Simulation summary

Q: What does PET-MAD-S 1.6 (machine-learned potential) give for MgHg₃SeTe₃ in R3m (remark: without LO-TO splitting)?
A: The top zone-centre optical mode is 268 cm⁻¹.

Task: estimate the HISS result for TiV₂Ru in F4̄3m (at 6 GPa) (remark: without LO-TO splitting).
Answer: top zone-centre optical mode 320 cm⁻¹

Task: estimate the r²SCAN result for SiN₂ in Pa3̄ (remark: without LO-TO splitting).
Answer: top zone-centre optical mode 1020 cm⁻¹

Q: What does r²SCAN give for GaTaO₄ (gallium orthotantalate) in Cmmm (remark: without LO-TO splitting)?
A: The top zone-centre optical mode is 838 cm⁻¹.

Task: estimate the vdW-DF2 result for TiSi₂S₆ in P3̄1m (remark: without LO-TO splitting).
Answer: top zone-centre optical mode 348 cm⁻¹

Experiment gives GaTe (monoclinic layered, C2/m) a highest zone-centre phonon of 280 cm⁻¹ (300 K, Raman spectroscopy).
Task: estimate the r²SCAN result for rock-salt GaTe in Fm-3m (remark: without LO-TO splitting).
Answer: top zone-centre optical mode 73 cm⁻¹

Task: estimate the r²SCAN result for beta-USi2 in P6/mmm (remark: doubtful: the cell isn't fully relaxed; without LO-TO splitting).
Answer: top zone-centre optical mode 461 cm⁻¹

Q: What does GGA-PBEsol give for Ca₂LaS₃ in P3̄m1 (remark: without LO-TO splitting)?
A: The top zone-centre optical mode is 300 cm⁻¹.